Simulation summary

| Formula | Symmetry | Case | lab value | Method | Remark | Result |
|---|---|---|---|---|---|---|
| Pt2Pd3Ca | P6/mmm | - | - | r2SCAN | - | electron occupation of the 4d subshell per palladium atom 9.3; centre of gravity of the occupied Pd 4d states with respect to the Fermi energy -2.82 eV; electron occupation of the 5d subshell per platinum atom 9.1; centre of gravity of the occupied Pt 5d states with respect to the Fermi energy -2.64 eV |
| RbSrUBr6 | P-31c | - | - | r2SCAN+U | - | calculated band gap 2.6 eV |
| InAlSb2 | P-4m2 | - | - | r2SCAN+rVV10 | - | average Bader volume of In 26.8 Å3; average Bader volume of Al 10.6 Å3; average Bader volume of Sb 44.8 Å3 |
| MoSrO4 | C2/m | - | MoSrO4 (I41/a): density 4.662 g/cm³ (298 K) | r2SCAN | - | hull distance 100 meV per atom; atomisation energy per atom 5.80 eV per atom; calculated density 3.61 g/cm³ |
| ErPdTl | P-62m | - | - | r2SCAN | - | reflectivity at 450 nm 41 %; reflectivity at 550 nm 56 %; reflectivity at 633 nm 52 %; reflectivity at 650 nm 51 % |
| Pt6CuAl5 | Immm | - | - | r2SCAN | - | electron occupation of the 5d subshell per platinum atom 9.0; centre of gravity of the occupied Pt 5d states with respect to the Fermi energy -4.58 eV; electron occupation of the 3d subshell per copper atom 9.8; centre of gravity of the occupied Cu 3d states with respect to the Fermi energy -3.04 eV; electron occupation of the 3p subshell per aluminum atom 2.3; centre of gravity of the occupied Al 3p states with respect to the Fermi energy -5.33 eV |
| Pnma Ru2Si(010) on Fm-3m Cs2ZrCl6(110) | - | - | - | r2SCAN+rVV10 with HSE06 band edges | this method failed a lab check: a barrier's change between two metals on one substrate | Schottky barrier to the conduction band 0.727 eV; Schottky barrier to the valence band 4.20 eV |
| MgCo5MnO12 | P1 | - | - | r2SCAN+U+rVV10 | - | exfoliation energy normalised by in-plane area 25.2 meV/Å^2; E_exf 27 meV per atom; vacuum level difference between the two sides of the monolayer 0.09 eV; vertical distance between the top and bottom atoms of a layer 6.75 Å; monolayer strain on release from the crystal 0.0 % |
| In7As2Sb5 | C2/m | Ge substituting for As, 1 in 6 | - | PBEsol | doubtful: it relaxed to a cell whose proportions differ from the given one's by over 8% | ΔE_sub 0.6 eV |
| TaSiTe | P4/nmm | two-dimensional crystal, 3 monolayers | - | r2SCAN+D3(BJ) | - | energy of cleavage 0.6 J/m² |
| Ni5Pr | P6/mmm | - | volume 14.17 Å³/atom (diffraction) | r2SCAN+D3 | - | volume 14 A^3/atom |
| Ga2AgS3I | Cm | - | - | r2SCAN | - | polycrystalline shear modulus in the Voigt-Reuss-Hill approximation 18.24 GPa; aggregate Young's modulus Y (VRH) 47.58 GPa; Hill-averaged Poisson ratio 0.304; polycrystalline P-wave velocity 3.785 km/s; polycrystalline shear wave velocity 2.009 km/s |
| Sr2As2O7 | C2/m | - | - | r2SCAN | - | density of states effective mass for electrons 0.51 m₀; effective density of states at the conduction band edge at 300 K 9.2e+18 cm⁻³; splitting between the lowest and second-lowest conduction bands 2.54 eV; effective mass (holes) 3.8 m₀; hole DOS mass m_dh 4.4 m₀; effective valence band density of states (300 K) 2.3e+20 cm⁻³ |
| AlAgKF6 | C2 | - | - | r2SCAN shifted to the HSE06 gap | - | n (λ = 589 nm, E at 30° to c) 1.40; index of refraction at 31° to the a-axis for a wavelength of 589 nm 1.51; n_b(589 nm) 1.61 |
| CrAgOF4 | P-1 | for T = 300 K | - | r2SCAN+U | - | cutoff frequency for 50% of the phonon heat transport 62 cm^-1; cutoff frequency for 90% of the phonon heat transport 288 cm^-1 |
| Ge3SeS5 | P3m1 | - | - | rVV10 | - | bulk elastic modulus 40 GPa |
| Zr4SbC2As | P-6m2 | - | - | r2SCAN | - | volume 17 A^3/atom |
| LaCuGe3 | Cmmm | - | - | r2SCAN | - | volume 20 A^3/atom |
| ordered Cd0.75Zn0.25Te | I-42m | - | - | r2SCAN+SOC | - | Seebeck tensor component S_aa at 600 K without doping -618 μV K⁻¹; Seebeck tensor component S_aa at 900 K without doping -403 μV K⁻¹; undoped c-axis Seebeck coefficient at 600 K -604 μV K⁻¹; undoped c-axis Seebeck coefficient at 900 K -393 μV K⁻¹ |
| Cu4MgLi7Ge4 | P-43m | - | - | r2SCAN+rVV10 | - | volume 13 A^3/atom |
| Y2Se2Te | Immm | - | - | vdW-DF-C09 | - | formation energy -1.8 eV per atom |
| SbS | P-3m1 | n-type carriers | - | r2SCAN+SOC | The undoped crystal's own electrons and holes change the coefficient by 10 μV/K or more up to 10¹⁹ per cm³ at 300 K, up to 10²⁰ at 600 K and up to 10²⁰ at 900 K, and the second set's often at heavier doping and lower temperature too. Those values hang on the gap, and on giving electrons and holes the same relaxation time. r2SCAN usually makes a gap too narrow. HSE06 gives these bands a gap of 0.05 eV | S (900 K, doping 1e+18 cm⁻³) -24 μV K⁻¹; S (900 K, doping 1e+19 cm⁻³) -26 μV K⁻¹; S (900 K, doping 1e+20 cm⁻³) -43 μV K⁻¹; S (900 K, doping 1e+21 cm⁻³) -92 μV K⁻¹ |
| BiSrBaSbO6 | R3 | - | - | r2SCAN | signs depend on the cell's orientation | linear electro-optic coefficient r33 -3.15 pm/V; linear electro-optic coefficient r41 -1.60 pm/V; linear electro-optic coefficient r22 -1.58 pm/V; linear electro-optic coefficient r51 0.92 pm/V; linear electro-optic coefficient r11 0.77 pm/V; linear electro-optic coefficient r13 -0.73 pm/V |
| NbW2Se4Te2 | P3m1 | - | - | HSE06 | doubtful: it includes the strain energy of another functional's geometry | formation energy -0.5 eV per atom |
| Sc2IrGa | P4/mmm | - | - | r2SCAN | - | width of the hyperbolic frequency range 0.00 eV; mean interband ε″ (800–2500 nm) 26 |
| Mg2La3Sb3O14 | R-3m | - | - | r2SCAN | - | calculated min. direct gap (incl. SOC) 3.60 eV |
| TiIrZn | Cmcm | - | - | r2SCAN | - | unscreened plasma energy of the conduction electrons 4.83 eV; minimum Drude plasma frequency over polarization directions 3.14 eV; lowest plasmon energy 14.16 eV; opaque-surface solar absorptance α_sol 47 %; visible light transmittance of a 10 nm film 24 %; width of the hyperbolic frequency range 0.00 eV |
| SbF3 | Pnma | - | - | r2SCAN+rVV10 | - | average on-site force constant of Sb 303 N/m; average on-site force constant of F 110 N/m |
| CrCoNi2 | Pmmn | - | - | r2SCAN | - | magnetic moment per atom 0.0 μB/atom |
| C10H18N2S2 | C2/c | - | - | r2SCAN+rVV10 | - | density of states effective mass for electrons 2.4 m₀; effective density of states at the conduction band edge at 300 K 9.1e+19 cm⁻³; splitting between the lowest and second-lowest conduction bands 0.19 eV; effective mass (holes) 25 m₀; hole DOS mass m_dh 14 m₀; effective valence band density of states (300 K) 1.3e+21 cm⁻³ |
| Zn2GeSiP4 | I-4 | start: r²SCAN | - | G0W0 from r2SCAN | - | minimum direct band gap E_g (G0W0 on r2SCAN) 2.18 eV; difference between the direct and fundamental band gaps (G0W0 from r2SCAN) 0.13 eV |
| ZnSrPF | P4/nmm | F-on-P antisite (F_P) | - | r2SCAN with HSE06 band edges | further charges may be stable | (2+/0) thermodynamic transition level above the valence band edge 0.41 eV; (2+/0) thermodynamic transition level below the conduction band edge 1.30 eV |